crystal  space group  system  theory  result  experiment
rhombohedral Au$_{6}$RhSr$_{12}$  R$\bar{3}$, #148  -  r2SCAN meta-GGA  energy above the ground-state hull 33 meV per atom; E$_{coh}$ 3.05 eV per atom; electronic DOS g(E$_{F}$) 0.47 per eV per atom; γ$_{band}$ 21.1 mJ/(mol K²); volumetric mass density 5.46 g/cm^3; heat of formation with spin-orbit effects included -0.553 eV per atom  -
FeAsP  Pmn21  -  r2SCAN meta-GGA  vibrational entropy S$_{vib}$ at T = 50 K 1.8 J/(mol K); vibrational entropy S$_{vib}$ at T = 100 K 11.7 J/(mol K); vibrational entropy S$_{vib}$ at T = 200 K 39.3 J/(mol K); vibrational entropy S$_{vib}$ at T = 298 K 62.7 J/(mol K); vibrational entropy S$_{vib}$ at T = 600 K 110.7 J/(mol K); vibrational entropy S$_{vib}$ at T = 1000 K 147.9 J/(mol K)  -
ZrTi3C4  I4/mmm  -  PBEsol+DMFT  linear specific heat coefficient γ 2.768 mJ/(mol K²)  -
monoclinic Bi$_{4}$MnS$_{7}$  C2/m, #12  -  r2SCAN meta-GGA  vibrational entropy S$_{vib}$ at T = 50 K 86 J/(mol K); vibrational entropy S$_{vib}$ at T = 100 K 197 J/(mol K); vibrational entropy S$_{vib}$ at T = 200 K 361 J/(mol K); vibrational entropy S$_{vib}$ at T = 298 K 470 J/(mol K); vibrational entropy S$_{vib}$ at T = 600 K 674 J/(mol K); vibrational entropy S$_{vib}$ at T = 1000 K 826 J/(mol K)  -
Heusler Ag$_{2}$InLi  -  -  r2SCAN meta-GGA  energy above the ground-state hull 0.0 meV per atom; E$_{coh}$ 2.65 eV per atom; electronic DOS g(E$_{F}$) 0.27 per eV per atom; γ$_{band}$ 2.52 mJ/(mol K²); volumetric mass density 7.90 g/cm^3  -
sphalerite zinc monoselenide (ZnSe)  -  -  DFT-LDA  direction-averaged CLTE at 300 K 6.572 ppm/K; mode-averaged Grüneisen parameter at T = 300 K 0.782; heat capacity C$_{p}$ at 300 K 47.32 J/(mol K); 298.15 K entropy 70.88 J/(mol K)  linear thermal expansion coefficient = 7.8 10⁻⁶/K (300 K, handbook value), Grüneisen parameter = 0.75 (high-temperature value, thermal expansion), heat capacity = 49 J/(mol K) (polycrystal, CVD), standard entropy = 16.8 cal/(mol K) (298 K)
spinel ZnGa2O4  Fd-3m  -  r2SCAN, quasi-harmonic to first order, at constant pressure, with the electrons' part, if any  constant-pressure heat capacity C$_{p}$ at 300 K computed with the r2SCAN functional 133.0 J/(mol K)  -
rhombohedral magnesium carbodiimide (MgCN2)  R$\bar{3}$m, #166  -  r2SCAN meta-GGA  298.15 K entropy 54.80 J/(mol K)  -
hexagonal Rh$_{2}$Sr  P6$_{3}$/mmc, #194  -  r2SCAN meta-GGA  energy above the ground-state hull 12 meV per atom; E$_{coh}$ 4.49 eV per atom; electronic DOS g(E$_{F}$) 0.72 per eV per atom; γ$_{band}$ 5.07 mJ/(mol K²); volumetric mass density 8.57 g/cm^3  Rh2Sr (Cu2Mg type (C15), Fd-3m): density = 8.605 g/cm³; Rh2Sr (Fd-3m): Sommerfeld coefficient = 27.3 mJ/(mol K²) (by heat capacity, on a polycrystal)
V2FeGe  P21/m  -  r2SCAN meta-GGA  energy above the ground-state hull 69 meV per atom; E$_{coh}$ 4.72 eV per atom; electronic DOS g(E$_{F}$) 0.51 per eV per atom; γ$_{band}$ 4.80 mJ/(mol K²); volumetric mass density 7.37 g/cm^3  -
wurtzite magnesium monoxide (MgO)  -  -  r2SCAN meta-GGA  heat capacity C$_{v}$ at 50 K 2.4 J/(mol K); heat capacity C$_{v}$ at 100 K 10.0 J/(mol K); heat capacity C$_{v}$ at 200 K 26.2 J/(mol K); heat capacity C$_{v}$ at 298 K 36.0 J/(mol K); heat capacity C$_{v}$ at 600 K 45.6 J/(mol K); heat capacity C$_{v}$ at 1000 K 48.2 J/(mol K)  MgO (Fm-3m): heat capacity = 37.4 J/(mol K) (300 K, handbook value)
cubic Bi$_{3}$La$_{3}$Y  P2$_{1}$3, #198  -  r2SCAN+rVV10  energy above the ground-state hull 49 meV per atom; E$_{coh}$ 4.59 eV per atom; electronic DOS g(E$_{F}$) 0.57 per eV per atom; γ$_{band}$ 9.38 mJ/(mol K²); volumetric mass density 8.12 g/cm^3; heat of formation with spin-orbit effects included -1.048 eV per atom  -
tetragonal HgMgSb$_{4}$Si$_{2}$  I$\bar{4}$, #82  -  r2SCAN meta-GGA  lowest q = 0 optical phonon frequency ν$_{opt}$ (minus sign if imaginary) 35.22 1/cm; direction-averaged CLTE at 300 K 5.447 ppm/K; mode-averaged Grüneisen parameter at T = 300 K 0.644; heat capacity C$_{p}$ at 300 K 185.68 J/(mol K); 298.15 K entropy 301.12 J/(mol K)  -
rhombohedral H$_{2}$Hf$_{3}$Mg$_{2}$N$_{8}$Ta$_{2}$  R$\bar{3}$m, #166  -  r2SCAN+rVV10, quasi-harmonic to first order, at constant pressure, with the electrons' part, if any  constant-pressure heat capacity C$_{p}$ at 300 K computed with the r2SCAN functional 292 J/(mol K)  -
orthorhombic Ru$_{5}$Ta$_{6}$Ti  Cmmm, #65  -  r2SCAN meta-GGA  energy above the ground-state hull 99 meV per atom; E$_{coh}$ 7.35 eV per atom; electronic DOS g(E$_{F}$) 0.66 per eV per atom; γ$_{band}$ 18.6 mJ/(mol K²); volumetric mass density 14.38 g/cm^3; heat of formation with spin-orbit effects included -0.371 eV per atom  -
MgPt2Al2  Pmmn  -  r2SCAN meta-GGA  energy above the ground-state hull 80 meV per atom; E$_{coh}$ 4.98 eV per atom; electronic DOS g(E$_{F}$) 0.41 per eV per atom; γ$_{band}$ 4.85 mJ/(mol K²); volumetric mass density 9.39 g/cm^3; heat of formation with spin-orbit effects included -0.911 eV per atom  -
monoclinic CaCuZn$_{11}$  C2/m, #12  -  r2SCAN meta-GGA  energy above the ground-state hull 43 meV per atom; E$_{coh}$ 1.87 eV per atom; electronic DOS g(E$_{F}$) 0.33 per eV per atom; γ$_{band}$ 10.3 mJ/(mol K²); volumetric mass density 6.97 g/cm^3  -
monoclinic trilithium tantalate (Li3TaO4)  P2/c, #13  -  r2SCAN meta-GGA  heat capacity C$_{v}$ at 50 K 14.4 J/(mol K); heat capacity C$_{v}$ at 100 K 49.6 J/(mol K); heat capacity C$_{v}$ at 200 K 115.2 J/(mol K); heat capacity C$_{v}$ at 298 K 149.6 J/(mol K); heat capacity C$_{v}$ at 600 K 184.0 J/(mol K); heat capacity C$_{v}$ at 1000 K 193.6 J/(mol K)  -
orthorhombic Al$_{5}$Pt$_{3}$Zr$_{2}$  Cmc2$_{1}$, #36  -  r2SCAN meta-GGA  energy above the ground-state hull 14 meV per atom; E$_{coh}$ 5.68 eV per atom; electronic DOS g(E$_{F}$) 0.37 per eV per atom; γ$_{band}$ 8.6 mJ/(mol K²); volumetric mass density 8.86 g/cm^3; heat of formation with spin-orbit effects included -1.039 eV per atom  -
cubic RuSnTiV  F$\bar{4}$3m, #216  -  r2SCAN meta-GGA  energy above the ground-state hull 0.0 meV per atom; E$_{coh}$ 5.22 eV per atom; electronic DOS g(E$_{F}$) 0.04 per eV per atom; γ$_{band}$ 0.36 mJ/(mol K²); volumetric mass density 8.31 g/cm^3; heat of formation with spin-orbit effects included -0.487 eV per atom  -
tetragonal As$_{2}$BaNiV  I$\bar{4}$m2, #119  in the unit cell of BaVNiP$_{2}$  PBEsol+DMFT  linear specific heat coefficient γ 33.295 mJ/(mol K²)  -
tetragonal Ir$_{3}$La$_{5}$  P4/ncc, #130  -  r2SCAN meta-GGA  energy above the ground-state hull 0.0 meV per atom; E$_{coh}$ 5.86 eV per atom; electronic DOS g(E$_{F}$) 0.82 per eV per atom; γ$_{band}$ 15.52 mJ/(mol K²); volumetric mass density 9.72 g/cm^3; heat of formation with spin-orbit effects included -0.710 eV per atom  -
orthorhombic CoCuMg  Imma, #74  -  r2SCAN meta-GGA  energy above the ground-state hull 101 meV per atom; E$_{coh}$ 3.42 eV per atom; electronic DOS g(E$_{F}$) 0.53 per eV per atom; γ$_{band}$ 3.78 mJ/(mol K²); volumetric mass density 5.91 g/cm^3  -
orthorhombic Be$_{2}$TlZr$_{2}$  Cmmm, #65  -  r2SCAN meta-GGA  energy above the ground-state hull 0.0 meV per atom; E$_{coh}$ 4.48 eV per atom; electronic DOS g(E$_{F}$) 0.47 per eV per atom; γ$_{band}$ 5.50 mJ/(mol K²); volumetric mass density 7.89 g/cm^3; heat of formation with spin-orbit effects included -0.294 eV per atom  -